Values from experiment

By experiment, one obtains for PuO2 (cubic, Fm-3m, 12 atoms per cell) a volume of the unit cell of 157 Å³.
Measurements on LaRhIn5 (P4/mmm, Z = 1, single crystal, single-crystal X-ray diffraction) yield a volume of the unit cell of 166 Å³.
Measurements on VN (cF8, Fm-3m, Z = 4) yield a volume of the unit cell of 71 Å³.
By experiment, one obtains for NaPH6O6 (P212121, Z = 4, diffraction) a volume of the unit cell of 547 Å³.
By experiment, one obtains for HoP4HO12 (P21/c, 72 atoms per cell, 296 K, diffraction) a volume of the unit cell of 910 Å³.
Measurements on CaCu3Ti4O12 (Im-3, Z = 2, experimental value in parentheses beside LDA result) yield a volume of the unit cell of 403 Å³.
By experiment, one obtains for K7TaS6O24 (R-3, hexagonal axes, 114 atoms per cell, diffraction) a volume of the unit cell of 1800 Å³.
By experiment, one obtains for ZnSiAs2 (I-42d, Z = 4) a volume of the unit cell of 342 Å³.
By experiment, one obtains for Cu5H12C6N10 (P21/c, 66 atoms per cell, 295 K, diffraction) a volume of the unit cell of 757 Å³.
By experiment, one obtains for TiO (B1, Fm-3m, Z = 4, 298 K) a volume of the unit cell of 73 Å³.
By experiment, one obtains for SnTe3O8 (Ia-3, 96 atoms per cell, diffraction) a volume of the unit cell of 1380 Å³.
Measurements on CdAl2S4 (tI14 defect sphalerite superstructure, I-4, Z = 2) yield a volume of the unit cell of 319 Å³.